Simulation summary

Q: What does PBE0 give for Ba2AlGeP [P2_1/m]?
A: The theoretical lowest direct band-gap energy E_dir is 1.577 eV.

Q: What does r2SCAN+U give for the bismuth nickel ruthenium oxide Bi2NiRuO6 [P2_1/c]?
A: The formation energy is -1.28 eV per atom.

Task: estimate the r²SCAN result for ScMg2Co9 [R-3m].
Answer: ħω_p 4.21 eV, rms band velocity at the Fermi level 3.58 ×10⁵ m/s, bulk resistivity × electron mean free path 13.3 ×10⁻¹⁶ Ω m², lowest free-carrier plasma energy 3.86 eV, largest intraband plasma frequency 4.38 eV and ρ × λ (best axis) 11.9 ×10⁻¹⁶ Ω m²

Task: estimate the r²SCAN result for BaZr(BO3)2 [R-3c].
Answer: εs 12.5
Experiment gives BaZr(BO3)2 (phase not stated) a static permittivity of 7 (ceramic, commercial LTCC product).

Task: estimate the r²SCAN result for Si on Al's site next to Zr on Al's site in α-Al2O3 [R-3c].
Answer: lowest total energy found for defects 3.85 Å apart minus that of the nearest pair in the +2 charge state 0.05 eV

Task: estimate the HSE06 result for the indium gallium bromide InGa2Br8 [C2/m].
Answer: highest In on-site moment magnitude within atom-centered spheres 0.33 μB

Q: What does HSE06+D3 give for fluorite CdF2 [Fm-3m]?
A: The theoretical min. direct gap is 5.81 eV.
Measurements on CdF2 (Fm-3m) find a smallest direct gap of 8.4 eV.

Q: What does HSE06 give for SrCu5Au7 intermetallic [Imm2]?
A: The theoretical Eg is 0.00 eV.